{"compound": "orthorhombic MgGeN2", "space_group": "Pna21", "method": "an optimally tuned hybrid with spin-orbit coupling", "calculated band gap [eV]": 4.7, "experimental value": "MgGeN2 (Pna21): band gap 4.28 eV (film, optical transmittance)"}